Calculated properties

We ran r2SCAN meta-GGA on La$_6$Cu$_8$P$_8$O$_3$ (C222) and found that its La 5d orbital occupancy per atom is 1.8, its occupied La 5d band centre relative to E$_F$ is -3.78 eV, its La 4f orbital occupancy per atom is 0.2, its occupied La 4f band centre relative to E$_F$ is -2.77 eV, its Cu 3d orbital occupancy per atom is 9.7 and its occupied Cu 3d band centre relative to E$_F$ is -3.59 eV.

We ran r2SCAN+rVV10 on Tl$_3$UPu$_2$Te$_6$ (C2/m) and found that its E$_f$ is -0.98 eV/atom.

We ran HSE06 hybrid DFT on Ag$_3$O$_2$(CO$_3$)$_2$ (P2$_1$/c) and found that its calculated lowest direct bandgap is 1.22 eV.

We ran r2SCAN with HSE06 band edges on La on Ca's site in Ca2AgBiS4 (Fmm2) and found that its (0/+1) CTL above the VBM is 1.31 eV and its (0/+1) CTL below the CBM is 0.00 eV.

When Y$_3$Al$_5$O$_{12}$ garnet is calculated with r2SCAN meta-GGA, the elastic modulus C$_{33}$ is 336 GPa, the elastic modulus C$_{44}$ is 114 GPa and the elastic modulus C$_{66}$ is 114 GPa. Experiment gives it a C44 of 115 GPa (ultrasonic velocities).

When CrTiO$_4$ (P2/c) is calculated with r2SCAN+U, the electron effective mass m* is 2.20 m₀.

We ran r2SCAN+rVV10 on K2ZnS2 (Ibam) and found that its convex hull distance ΔE$_{hull}$ is 0.0 meV/atom, its cohesive energy E$_c$ is 3.21 eV/atom and its ρ$_{calc}$ is 2.69 g/cm^3.

When LaMnGe3 (P63/mmc) is calculated with r2SCAN meta-GGA, the μ_0M_s is 0.36 T and the DOS spin polarization at E$_F$ is 44 %.

We ran r2SCAN meta-GGA on SrCuF$_4$ (Cmc2$_1$) and found that its bulk modulus is 74 GPa.

When CaBe$_2$As$_2$ (P-3m1) is calculated with the study of doping limits (r2SCAN, against HSE06's band edges), the VBM-referenced Fermi energy at the hole-doping limit is -1.17 eV and the n-type doping limit (E$_{CBM}$ − E$_F$) is 0.14 eV.

When GdCuSTe (R-3m) (-0.5% [0001] uniaxial strain) is calculated with DFT (PBEsol), the unit-cell parameter a is 4.385 Å, the cell parameter along the c axis is 33.18 Å, the ρ$_{calc}$ is 6.860 g/cm^3, the mean nearest-neighbour distance is 2.643 Å, the d$_{min}$(S–first shell) is 2.661 Å and the first-shell S bond distance (max.) is 2.806 Å.

We ran r2SCAN+rVV10 on Fr$_3$Br$_2$F (Cmcm) and found that its convex hull distance ΔE$_{hull}$ is 54 meV/atom, its ρ$_{calc}$ is 5.68 g/cm^3 and its formation energy with SOC is -2.220 eV/atom.